trigonal GeSb<sub>4</sub>Se<sub>7</sub> [P-3m1, No. 164]; r2SCAN+rVV10; E_above_hull 25 meV per atom; cohesive energy E<sub>c</sub> 3.10 eV atom⁻¹; ρ 5.85 g/cc; energy of formation including the spin-orbit interaction -0.248 eV atom⁻¹
triclinic C<sub>24</sub>H<sub>56</sub>BiI<sub>9</sub>N<sub>4</sub> [P-1, No. 2], uniaxially strained by -1.5% along [010]; HSE06 hybrid DFT; b 10.52 angstrom; ρ 2.258 g/cc; nearest-neighbor distance averaged over all atoms 1.272 angstrom; d<sub>min</sub>(C–first shell) 1.089 angstrom; maximum first-shell bond length around carbon 1.098 angstrom; average transverse strain 0.015 % [expt.: C24H56BiI9N4 (P-1): a = 8.535, b = 10.204, c = 14.076 Å (290 K, X-ray diffraction, on the paper's own axes)]